Computed values

Compound & Space group & System & measured & Theory & Remark & Result \\
\hline
CaBiCuS3 & P21/m & - & - & r2SCAN meta-GGA & - & rms vibrational amplitude of Ca in the a direction at 298 K 0.111 angstrom; r.m.s. amplitude of vibration of calcium parallel to the b axis at 298 K 0.099 angstrom; rms displacement of Ca along c at 298 K 0.128 angstrom; rms vibrational amplitude of Bi in the a direction at 298 K 0.108 angstrom; r.m.s. amplitude of vibration of bismuth parallel to the b axis at 298 K 0.095 angstrom; rms displacement of Bi along c at 298 K 0.117 angstrom \\
MnP-type IrSi & Pnma & (001) surface & IrSi (Pnma): work function = 5.08 eV (photoemission in UHV) & r2SCAN meta-GGA & - & vacuum work function 4.83 eV \\
SmCrTeO6 & P-31c & at 600 K & - & r2SCAN+U & - & upper cut-off frequency enclosing 50% of the integrated spectral thermal conductivity κ(ω) 73 cm-1; upper cut-off frequency enclosing 90% of the integrated spectral thermal conductivity κ(ω) 317 cm-1 \\
NbW4Mo(010) surface & Amm2 & 4.7 Å film & - & GGA-PBEsol & - & specific surface energy 3.82 J/m^2 \\
CaIn2SnBr6 & R3 & - & - & r2SCAN+rVV10 & - & m* of holes parallel to the (001) plane 1.3 m_0; m_h* along c 2.2 m_0 \\
melt-quenched amorphous Zn19.3Ga13.4Sn9.2O58 & - & - & - & r2SCAN+rVV10 & a learned potential made the glass; this method failed its lab check; its conductivities tend to be low & 600 K thermal conductivity by the Allen-Feldman (AF) method 0.932 W/m·K \\
Ir2GeSb & Pmc21 & - & - & r2SCAN meta-GGA & - & avg. Bader charge (Ir) -0.68 e; avg. Bader charge (Ge) 0.59 e; avg. Bader charge (Sb) 0.77 e \\
Ag3PS4 & Pmn21 & Ni on Ag's site, site 4b at 0.22 0.3 0.45, in the growth that favours it most & - & r2SCAN with HSE06 band edges & - & formation energy (charge +1, Fermi level at VBM) 0.18 eV; formation energy (charge 0, Fermi level at VBM) 0.85 eV; formation energy (charge -1, Fermi level at VBM) 2.68 eV \\
Sr2AgAu4Ge3 & P-4m2 & - & - & r2SCAN meta-GGA & - & D(E_F) with spin-orbit interaction 0.34 per eV per atom \\
C14H12N2O4 & P-1 & - & - & RS-DDH & - & calculated energy gap 5.38 eV \\
V5Te4(001) surface & C2/m & top layer Te, then V & - & r2SCAN meta-GGA & - & local moment on the vanadium atoms nearest the surface 2.29 Bohr magnetons \\
LuSc2N & R-3m & - & - & GGA-PBEsol & - & density of states within about 0.2 eV of the Fermi energy 1.121 states/eV per atom; mean Fermi velocity ⟨v_F⟩ 1.708 10⁵ m/s; Voigt–Reuss–Hill shear modulus 37.21 GPa; Hill-averaged Young's modulus 96.39 GPa; C11 165.6 GPa; C12 51.02 GPa \\
Mn7F18 & P-1 & - & - & r2SCAN+U & - & avg. Bader charge (Mn) 1.90 e; avg. Bader charge (F) -0.74 e \\
Ni2PdTiO6 & R3 & - & - & r2SCAN+U and HSE06 & signs depend on the cell's orientation & piezoelectric stress coefficient e11 -0.06 C m⁻²; piezoelectric stress coefficient e14 -0.61 C m⁻²; piezoelectric stress coefficient e15 1.14 C m⁻²; piezoelectric stress coefficient e22 0.42 C m⁻²; piezoelectric stress coefficient e31 0.32 C m⁻²; piezoelectric stress coefficient e33 1.33 C m⁻² \\
Pt4BiP & C2/m & - & - & r2SCAN meta-GGA & - & imaginary dielectric function ε_2 (interband only) at 3 eV 15; imaginary dielectric function ε_2 (interband only) at 5 eV 10 \\
Cr3Si/AlGaAs2(001) & - & - & - & r2SCAN meta-GGA & - & specific interfacial energy 2.26 J/m^2 \\
MgSn3S2Se2 & R3m & - & - & r2SCAN meta-GGA & - & lowest zone-center optical phonon frequency (negative if imaginary) 36.00 cm-1 \\
NaAgSn2Br6 & R3 & - & - & HSE06 hybrid DFT & - & calculated energy gap 3.05 eV \\
YSiTe3 & P-31m & sheet, 1 layer & - & HSE06+D3 & - & energy of cleavage 0.18 J/m^2 \\
SrCoO2Br & Cmcm & - & - & r2SCAN+U & - & electron m* (∥ c) 0.78 m_0; a-axis electron effective mass 2.0 m_0 \\
CuSeO3 & P-1 & - & CuSeO3 (Pnma): saturation moment per atom = 0.14 μB (powder, magnetometry) & r2SCAN+U & - & magnetic moment 0.00 μB per atom \\
V6RhAl & Pm-3 & - & - & r2SCAN meta-GGA & - & enthalpy of formation -0.29 eV/atom \\
Cu2MnGaSe4 & I-42m & - & - & r2SCAN meta-GGA & metallic, and in good metals electrons carry most of the heat & bulk-to-shear modulus ratio 3.41; v_l 4.12 km s⁻¹; S-wave velocity V_S 1.89 km s⁻¹; mean sound speed 2.13 km s⁻¹; θ_Debye 226 K; glass limit of κ_lat 0.56 W/m·K \\
Rh2O3 & Pbcn & Rh vacancy, in the growth that favours it most & - & r2SCAN with HSE06 band edges & - & formation energy (charge -3, Fermi level at VBM) 6.51 eV \\
YNb2Ru5B2 & Cmmm & - & - & r2SCAN meta-GGA & - & worst-axis ρ_0λ 32.3 ×10⁻¹⁶ Ω m² \\
La2PdCu2 & C2/m & - & - & r2SCAN meta-GGA & - & La 5d partial density of states at the Fermi level per eV per La atom 0.91; La 4f partial density of states at the Fermi level per eV per La atom 0.084; Pd 4d partial density of states at the Fermi level per eV per Pd atom 0.11; Cu 3d partial density of states at the Fermi level per eV per Cu atom 0.066 \\
Nb2MnB2 & P4/mbm & - & - & r2SCAN meta-GGA & - & magnetic moment 0.00 μB per atom \\
CaMg4Cu2 & P42/mnm & - & - & r2SCAN meta-GGA & - & width of the energy range where the principal components of Re ε differ in sign 0.00 eV; average imaginary part of the interband relative permittivity (800–2500 nm) 50 \\
Tl(H2S)(SH) & P-1 & - & - & r2SCAN meta-GGA & - & r²SCAN energy gap without spin-orbit interaction 2.54 eV \\
Mg6IrIn2 & Immm & - & - & r2SCAN meta-GGA & - & unscreened Drude plasma energy 5.00 eV; minimum unscreened plasma energy over polarizations 4.57 eV; position of the lowest plasmon resonance 11.76 eV; −ε_1/ε_2 at 633 nm 0.03; solar absorptance α_s (opaque) 35 %; daylight transmittance of a 10 nm film 17 % \\
Ag5In6 & C2/m & - & - & r2SCAN meta-GGA & - & optical absorption per unit volume of a small spherical particle in water between 400 and 700 nm 9.0 μm²/μm³; optical absorption per unit volume of a small spherical particle in water between 700 and 1350 nm 1.5 μm²/μm³ \\
In2S3 (diindium trisulfide) & Cc & - & In2S3 (β, I41/amd): band gap = 2.0 eV (direct) & CAM-B3LYP & - & calculated energy gap 5.37 eV \\